Computed values

Q: What does PET-OMat-S (machine-learned potential) give for trigonal PdNi3GeSi (P3m1, trigonal)?
A: The Hill shear modulus is 52.38 GPa, the Young's modulus (Voigt–Reuss–Hill average) is 142.5 GPa, the elastic stiffness constant C11 is 282.0 GPa, the elastic stiffness constant C12 is 184.4 GPa, the elastic stiffness constant C13 is 114.4 GPa and the elastic stiffness constant C33 is 199.8 GPa.

Task: estimate the DFT-PBEsol result for trigonal RuMo (P-3m1, trigonal) (remark: without LO-TO splitting).
Answer: ω_max(Γ) 237 cm-1

Q: What does DFT-r2SCAN give for tetragonal K2TlAlS4 (I-4, tetragonal)?
A: The cell volume per atom is 27.5 Å³ per atom.

Task: estimate the DFT-HSE06 result for monoclinic Tl2MgHfS4 (C2/c, monoclinic).
Answer: theoretical smallest valence-to-conduction band separation at the same k-point 1.69 eV

Q: What does DFT-HSE06 give for trigonal Ca2SCl2 (P-3m1, trigonal)?
A: The theoretical E_gap is 4.81 eV.

Q: What does DFT-PBE give for an aluminum substitutional on silicon (Al_Si) in monoclinic MgHfSi2O7 (C2, monoclinic) (1 out of 6)?
A: The total spin magnetic moment of the cell is 1 Bohr magnetons and the maximum site-projected spin moment is 0.314 Bohr magnetons.

Q: What does DFT-r2SCAN give for fcc scandium dihydride?
A: The θ_D from elastic constants is 805.6 K.

Q: What does optB88-vdW give for 2H-tungsten disulfide (P63/mmc, hexagonal) (biaxially strained by -1.5% in the (0001) plane)?
A: The cell volume per atom is 18.0 Å³ per atom.
Measurements on unstrained WS2 (P63/mmc) find a volume of 17.68 Å³/atom (diffraction).

Task: estimate the DFT-PBE result for orthorhombic barium carbonate (Pnma, orthorhombic).
Answer: ΔH_f -2.26 eV atom⁻¹
When it is measured, the formation enthalpy is -1216.3 kJ/mol (witherite, 298 K).

Task: estimate the r2SCAN, averaged at 300 K result for rhombohedral LuSI (R-3m, rhombohedral).
Answer: average hole effective mass 0.80 m0

Q: What does r2SCAN+rVV10 give for a neutral Ti vacancy in Ba4Ti2PtO10 (Cmce) (34-atom cell, from the pure elements) (remark: doubtful: it includes the strain energy of another functional's geometry)?
A: The formation enthalpy is 13.69 eV.

Task: estimate the PET-OMAD-S (machine-learned potential) result for orthorhombic Pt3Zn3SiSn (Amm2, orthorhombic).
Answer: softest optical mode frequency at q = 0 (negative if unstable) 29.37 cm-1

Task: estimate the DFT-PBE result for VReF6 (R-3).
Answer: magnetic moment per atom 0.00 Bohr magnetons per atom

Task: estimate the DFT-r2SCAN result for Li2VH4 (Pbam).
Answer: mass density 1.98 g/cm³, energy relative to competing phases -4 meV atom⁻¹ and cohesive energy 2.85 eV atom⁻¹

Q: What does r2SCAN+rVV10 give for CaAgSb (P63mc)?
A: The mass density is 6.08 g/cm³, the energy relative to competing phases is 6 meV atom⁻¹ and the cohesive energy is 3.53 eV atom⁻¹.

Task: estimate the DFT-PBE result for rhombohedral Au5Sn (R32, rhombohedral).
Answer: magnetic moment per atom 0.00 Bohr magnetons per atom

Q: What does DFT-PBE give for Sr2MnTaO6 (I4/m)?
A: The magnetic moment per atom is 0.00 Bohr magnetons per atom.

Task: estimate the GLLB-SC result for trigonal InAl5Sb6 (P31m, trigonal).
Answer: hole effective mass m_h* harmonically averaged over directions 0.217 m0

Q: What does DFT-r2SCAN give for trigonal K2Pd5Se6 (P-3m1, trigonal)?
A: The cell volume per atom is 22.4 Å³ per atom.

Q: What does revPBE give for rock-salt MgS (Fm-3m)?
A: The hole effective mass m_h* harmonically averaged over directions is 0.506 m0.

Task: estimate the r2SCAN+U result for tetragonal K4GaCr2F12 (I41md, tetragonal).
Answer: mass density 3.39 g/cm³

Task: estimate the DFT-PBE result for monoclinic Rb2Y2S3O (Pm, monoclinic) (remark: doubtful).
Answer: hole effective mass m_h* harmonically averaged over directions 0.679 m0

Q: What does HSE06@PBE give for a (11-20) film of In2GaAs3 (about 11 Å thick ({110} on the underlying cubic axes), with P for the outermost As)?
A: The electron affinity (EA) is 4.19 eV.

Task: estimate the DFT-PBE result for L10 NiCu (P4/mmm, tetragonal) ((100)-plane biaxial strain: +4.5%, cell clamped out of plane).
Answer: softest optical mode frequency at q = 0 (negative if unstable) 152.2 cm-1

Task: estimate the DFT-r2SCAN result for GdPa4N5 (P4/nmm).
Answer: mass density 12.67 g/cm³, energy relative to competing phases 12 meV atom⁻¹, cohesive energy 7.12 eV atom⁻¹ and N(E_F) 0.59 per eV per atom

Task: estimate the r2SCAN+D4 result for monoclinic LuOAt (C2/m, monoclinic) (remark: without LO-TO splitting).
Answer: ω_max(Γ) 535 cm-1

Task: estimate the r2SCAN, from the Fermi surface result for Fe2RhPd (I4/mmm).
Answer: average unscreened plasma frequency 3.28 eV

Q: What does DFT-r2SCAN give for rhombohedral Y3RhCu (R3, rhombohedral)?
A: The charge-current spin polarization P_j (majority spin positive) is 0.0 %, the smallest unscreened plasma frequency for any polarisation direction is 1.27 eV, the largest principal plasma frequency is 1.83 eV, the resistivity–mean free path product is 33.6 10⁻¹⁶ Ω m², the resistivity times electron mean free path along the axis where the product is smallest is 23.0 10⁻¹⁶ Ω m² and the ρ × λ (worst-case axis) is 43.6 10⁻¹⁶ Ω m².

Q: What does r2SCAN with independent particles and r2SCAN's gap, where absorption reaches 1 per μm give for hexagonal SrGe2O (P63mc, hexagonal)?
A: The absorption onset (α = 1 μm⁻¹) is 1.05 eV.

Task: estimate the DFT-r2SCAN result for tetragonal OsBeGe (I4mm, tetragonal).
Answer: magnetic moment per atom 0.00 Bohr magnetons per atom

Task: estimate the MS2 result for GaBP2 (P3m1).
Answer: ΔH_f -0.15 eV atom⁻¹

Q: What does r2SCAN+rVV10 give for cubic thallium manganese chloride?
A: The electron band mass is 1.25 m0.